DFT results

Compound  Symmetry  Case  experimental value  Theory  Result
LiMgPtP  F-43m  -  -  DFT (PBEsol)  lowest zone-center optical phonon frequency (negative if imaginary) -73.93 cm⁻¹
Cd2Sn3O8  C2/m  -  -  SevenNet-0 (machine-learned potential)  lowest zone-center optical phonon frequency (negative if imaginary) 84.66 cm⁻¹
FeCoPt4  P21/m  -  -  EAM (force field)  lowest zone-center optical phonon frequency (negative if imaginary) 65.90 cm⁻¹
Pb4CdSTe4  R3m  +3.6% shear strain between [11-20] and [1-100]  -  r2SCAN meta-GGA  lowest zone-center optical phonon frequency (negative if imaginary) 22.70 cm⁻¹
Pb4SnTe5  C2/m  -  Pb0.8Sn0.2Te (alloy, Fm-3m): thermal conductivity 0.92 W/(m K) (295 K, less the electrons' part)  DFT (PBEsol)  lowest zone-center optical phonon frequency (negative if imaginary) 37.89 cm⁻¹; directionally averaged lattice thermal conductivity κL at 300 K 1.875 W/m-K; isotropic average of the lattice thermal conductivity tensor at 300 K in the absence of isotopic disorder 1.880 W/m-K
InTe  R3m  -1.5% biaxial strain in the (0001) plane  -  PET-MAD-S 1.6+D3(BJ) (machine-learned potential)  lowest zone-center optical phonon frequency (negative if imaginary) 33.48 cm⁻¹
HgZn2S3  R3m  -  -  DFT-LDA  lowest zone-center optical phonon frequency (negative if imaginary) 33.50 cm⁻¹
AuGeSb  P3m1  -  -  r2SCAN meta-GGA  lowest zone-center optical phonon frequency (negative if imaginary) 91.53 cm⁻¹